Computed values

mTASK gives B6P5Sb (Cm) a calculated band gap of 0.73 eV. optB86b-vdW predicts that Pd10ZnIn (C2/m) has a calculated band gap of 0.00 eV. r2SCAN+rVV10 predicts that Ba2OSe (Pnma) has a calculated band gap of 2.29 eV. HSE06+D3(BJ) predicts that MgS2O6 (R3) has a calculated band gap of 6.92 eV. HSE06 gives Ra2SrNpO6 (P21/c) a calculated band gap of 4.36 eV. r²SCAN gives Y4NiTe (Pnma) a calculated band gap of 0.00 eV. r²SCAN predicts that Mg11Zn4ScS16 (I4/mmm) has a calculated band gap of 0.00 eV. HSE06 gives ZrNiC (P-62m) a calculated band gap of 0.00 eV. PBEsol gives Ga3AlBAs5 (R3m) (remark: doubtful: the gap is so narrow that the bands may be crossed or inverted) a calculated band gap of 0.03 eV. r2SCAN+rVV10 gives CsK2Au3P2 (R-3m) a calculated band gap of 1.33 eV. SCAN+rVV10 predicts that Sn2C3Si3 (Amm2) has a calculated band gap of 0.00 eV. r2SCAN+rVV10 predicts that TlOs3O9 (P6/mmm) has a calculated band gap of 0.00 eV. HSE06 gives NaSiP (P63mc) a calculated band gap of 1.32 eV. PBEsol predicts that ZrTi2NiSi4 (Pm) (-3.6% (001) biaxial strain) has a calculated band gap of 0.00 eV. GW (G0W0@PBEsol) gives In2GaAl3Sb6 (P31m) a calculated band gap of 0.90 eV. r²SCAN predicts that Ta4NbGeB2 (I4/mcm) has a calculated band gap of 0.00 eV. SOGGA gives delafossite copper indium oxide (sheared by +3.6% between the [0001] and [1-100] axes) a calculated band gap of 0.36 eV. vdW-DF-C09 gives SnGe2S3 (P21/m) (remark: doubtful: the gap is so narrow that the bands may be crossed or inverted) a calculated band gap of 0.07 eV. HISS gives germanium monoselenide (P63/mmc) (-1.2% (10-10) biaxial strain) a calculated band gap of 0.00 eV. When unstrained GeSe (orthorhombic, Pnma) is measured, the band gap is 1.14 eV (single crystal). PBEsol gives Mn4SSeTe2 (R3m) (constrained to the Zn4SSeTe2 lattice) a calculated band gap of 0.00 eV. r2SCAN+U gives NaAlNpO5 (C2/c) a calculated band gap of 2.61 eV. HSEsol predicts that Ba4MgZn3Ge4 (I-42m) has a calculated band gap of 0.00 eV. r2SCAN+rVV10 gives ScNi2 (Fd-3m) (-1% [001] uniaxial strain) a calculated band gap of 0.00 eV. optB88-vdW gives TiAl7 (Fm-3m) a calculated band gap of 0.00 eV. PBEsol+DMFT predicts that Ti2BiSb3 (Fmm2) has a calculated band gap of 0.00 eV. HSE06 predicts that CsKSe (F-43m) has a calculated band gap of 2.68 eV. HSE06 predicts that BiRe4S8Br2 (P-1) has a calculated band gap of 1.89 eV. HSE06 gives Ba6Ga2O8(O2) (I4/m) a calculated band gap of 4.21 eV. QSGW gives 4H-germanium (remark: doubtful) a calculated band gap of 0.77 eV. r2SCAN+U+rVV10 gives CuMn5Br12 (C2/m) a calculated band gap of 0.48 eV. r²SCAN predicts that Nb4AuAlC2 (P-6m2) has a calculated band gap of 0.00 eV. r2SCAN+U gives Ca2FeSbO6 (P21/m) a calculated band gap of 2.66 eV.